Q: What does optB86b-vdW, Reuss's bound, as under hydrostatic pressure give for mullite-type BiMn₂O₅?
A: The B0 is 145 GPa.
As measured, it has a bulk modulus of 138 GPa (synchrotron powder XRD in diamond anvil cell).

Q: What does r²SCAN give for CaSnZn (space group P6₃mc)?
A: The B0 is 52 GPa.

Q: What does r2SCAN+rVV10 give for InMo₃Re₃Se₈ (space group R3)?
A: The B0 is 61 GPa.

Q: What does r2SCAN+rVV10 give for AgSe₃Te (space group C2/m)?
A: The B0 is 32 GPa.

Q: What does r²SCAN give for AuHfPd₆ (space group P4/mmm)?
A: The B0 is 183 GPa.

Q: What does HSE06 give for CuHfZn₂ (space group F-43m)?
A: The B0 is 116 GPa.

Q: What does PET-OMat-S (machine-learned potential) give for Fe₄Mn₂Ni₅Pt (space group Pmm2)?
A: The B0 is 112 GPa.

Task: estimate the r²SCAN result for B2 FeRh (space group Pm-3m).
Answer: B0 216 GPa